| Compound | Space group | Case | Method | Remark | Result | experimental value |
|---|---|---|---|---|---|---|
| Sr2Pt3Si5 | Ibam, No. 72 | - | r2SCAN | - | interband ε2 at 0.5 eV 86; interband ε2 at 0.75 eV 49; interband ε2 at 1 eV 35; interband ε2 at 1.25 eV 25; interband ε2 at 1.5 eV 17; interband ε2 at 2 eV 14 | - |
| Hf2In2C | R-3m, No. 166 | +3% (0001) biaxial strain, out-of-plane dimension fixed | HSE06 | - | calculated Eg 0.00 eV | - |
| Ba5Er2Al2ZrO13 | P63/mmc | (0001) surface, ending in half a plane of BaO over Al | r2SCAN | - | change in distance of the outermost Ba atoms from the slab midplane on relaxation -0.31 Å; change in distance of the outermost O atoms from the slab midplane on relaxation -0.13 Å | - |
| Mg2Cd3TeS4 | I-4m2, No. 119 | electron self-trapping | r2SCAN+rVV10 | no self-trapped carrier was found | stabilisation energy of the self-trapped state 0.00 eV | - |
| Au2InSn | R3m, No. 160 | - | MACE-MPA-0 (machine-learned potential) | without LO-TO splitting | highest Γ-point phonon frequency 118 cm^-1 | - |
| CaIrAuGa2 | P4/nmm, No. 129 | - | r2SCAN | - | N(EF) with SOC 0.44 per eV per atom | - |
| NiIr3Si2 | P-4m2, No. 115 | - | r2SCAN | metallic, and in good metals electrons carry most of the heat | κe at 300 K (Wiedemann–Franz, PBEsol) 88 W/m-K; ratio of bulk to shear moduli (K/G) 3.11; longitudinal sound velocity 5.13 km s⁻¹; transverse elastic wave velocity vt 2.43 km s⁻¹; mean sound velocity vm 2.74 km s⁻¹; Debye characteristic temperature 337 K; minimum phonon thermal conductivity 0.95 W/m-K | - |
| Ti2In | Cmcm, No. 63 | - | r2SCAN | - | lowest q = 0 optical phonon frequency ν_opt (minus sign if imaginary) 29.24 cm^-1 | - |
| KBaZrSbO6 | P4/nmm, No. 129 | - | r2SCAN | - | calculated Eg 3.94 eV | - |
| YCuSe2 | P2/m, No. 10 | - | r2SCAN shifted to the HSE06 gap | - | refractive index extrapolated to infinite wavelength 2.82; electronic dielectric constant 7.93; index of refraction at 589 nm 3.33; long-wavelength Δn 0.061; Δn(589 nm) 0.265; photon energy hν at the 1 per micron onset of direct absorption 2.02 eV | - |
| MgNi6Sn | P-6m2, No. 187 | - | r2SCAN | - | g(EF) 0.70 per eV per atom | - |
| LiLuOSe | P4/nmm, No. 129 | - | r2SCAN | - | main component Vzz of the EFG tensor at Li -0.066 ×10²¹ V/m²; asymmetry parameter η of the Li EFG tensor 0.00; Li quadrupolar coupling constant CQ (absolute value) 0.064 MHz; highest Li NQR frequency 0.032 MHz; main component Vzz of the EFG tensor at Lu 21.3 ×10²¹ V/m²; asymmetry parameter η of the Lu EFG tensor 0.00 | - |
| La4RuSe2S | P2/m, No. 10 | - | r2SCAN+rVV10 | - | interband ε2 at 0.5 eV 25; interband ε2 at 0.75 eV 10; interband ε2 at 1 eV 5.3; interband ε2 at 1.25 eV 4.8; interband ε2 at 1.5 eV 7.5; interband ε2 at 2 eV 7.6 | - |
| CdSiAsP | Cc, No. 9 | O on the As site | HSE06 | - | transition level (+/-) above Ev 1.30 eV; transition level (+/-) below Ec 0.52 eV | - |
| SrSnTe2 | P4/mmm, No. 123 | hole transport | r2SCAN + spin-orbit coupling | The undoped crystal's own electrons and holes change the coefficient by 10 μV/K or more up to 10¹⁸ per cm³ at 600 K and up to 10¹⁹ at 900 K, and the second set's often at heavier doping and lower temperature too. Those values hang on the gap, and on giving electrons and holes the same relaxation time. r2SCAN usually makes a gap too narrow. HSE06 gives these bands a gap of 0.50 eV | thermopower at 300 K for a doping level of 1e+18 cm⁻³ 225 uV/K; thermopower at 300 K for a doping level of 1e+19 cm⁻³ 96 uV/K; thermopower at 300 K for a doping level of 1e+20 cm⁻³ 81 uV/K | - |
| SeTe | C2/m, No. 12 | - | HSE06+D3(BJ) | - | average DOS within approximately ±0.2 eV of the Fermi level 0.218 states/eV per atom; mean magnitude of the group velocity on the Fermi surface 9.418 10⁵ m/s | - |
| Ca3Ga3Si2 | Cmcm, No. 63 | - | r2SCAN | - | free-carrier plasma frequency 2.85 eV; rms electron group velocity at EF 4.67 ×10⁵ m/s; electrical resistivity times electron MFP 31.7 ×10⁻¹⁶ Ω m²; min. plasma freq. 1.52 eV; maximum plasma energy ħω_p 4.00 eV; ρ × λ (best axis) 17.5 ×10⁻¹⁶ Ω m² | - |
| CaAg7F12 | Immm, No. 71 | - | HSE06 | - | calculated Eg 0.00 eV | - |
| C2H9N4O4As | Cc, No. 9 | pressurized to 1 GPa | TM | - | calculated Eg^dir 5.008 eV | - |
| MgTe2O5 | Pbcn | - | B3LYP | - | formation energy per atom -1.54 eV per atom | - |
| Pd3Bi2Sb | Cmcm, No. 63 | - | r2SCAN | - | elastic stiffness constant C11 125 GPa; elastic stiffness constant C12 102 GPa; elastic stiffness constant C13 83.3 GPa; elastic stiffness constant C22 135 GPa; elastic stiffness constant C23 82.7 GPa; elastic stiffness constant C33 147 GPa | - |
| MgZn2Se3 | Cc | at 600 K | r2SCAN | - | 50% thermal conductivity accumulation frequency at 100 nm grain size 50 cm^-1; 90% thermal conductivity accumulation frequency at 100 nm grain size 106 cm^-1 | - |
| C12H6N2S4 | P21/c | - | r2SCAN+rVV10 | - | average volume per atom 12.4 Å^3/atom | volume = 12.81 Å³/atom (293 K, diffraction) |
| La4AsS3 | I4/mmm, No. 139 | - | r2SCAN+rVV10 | - | formation energy per atom -2.32 eV per atom | - |
| Mg(NH3)2Cl2 | C2/m, No. 12 | Pr on the Mg site | r2SCAN+rVV10 with HSE06 band edges | The perfect crystal gains by a distortion that a defect or a carrier set off in another calculation, so it is probably unstable at 0 K, and these numbers are for the undistorted form; 4f levels left out | donor level (+/0) above Ev 5.08 eV; donor ionization energy (+/0) 1.29 eV | - |
| ordered Sn0.25Si0.75 | Imm2, No. 44 | ε_[001] = -0.8%, uniaxial | HSE06 | - | lowest q = 0 optical phonon frequency ν_opt (minus sign if imaginary) 51.53 cm^-1 | - |
| NaLuTe2 | P-3m1, No. 164 | - | BEEF-vdW | - | stiffness matrix element C13 14.55 GPa; stiffness matrix element C33 51.10 GPa; stiffness matrix element C44 16.71 GPa; νH 0.241; polycrystalline longitudinal sound velocity 3.082 km s⁻¹; speed of sound (shear waves, polycrystal) 1.801 km s⁻¹ | - |
| BaPt2Bi2 | I4/mmm, No. 139 | - | HSE06 | - | calculated Eg^SOC 0.00 eV | - |
| 2H-NbSe2 | - | Pd on the Nb site, 1/8 substitution | LDA | doubtful: the cells may differ in a second way, such as a distortion that only some of them made, so their differences needn't come from the stated change | average DOS within approximately ±0.4 eV of the Fermi level 0.509 states/eV per atom | - |
| KNdW2O8 | C2/m | at 600 K | r2SCAN | - | median MFP of heat-carrying phonons 12 nm; median vg (heat carriers) 2.3 km s⁻¹; median lifetime of heat-carrying phonons 4.0 ps | - |
| amorphous ZrO2 | - | Ce on Zr's site, mean over sites | HSE06 | this method missed its lab check; a learned potential made the glass; only 2 of 6 sites gave a value | vertical CTL (+1 → 0) vs. VBM 2.26 eV; vertical CTL (+1 → 0) depth from the CBM 2.93 eV | - |
| Ta2V3Mo3 | Immm, No. 71 | - | r2SCAN | - | Ta 5d projected DOS at the Fermi level (states/eV per Ta atom) 0.76; V 3d projected DOS at the Fermi level (states/eV per V atom) 0.93; Mo 4d projected DOS at the Fermi level (states/eV per Mo atom) 0.63 | - |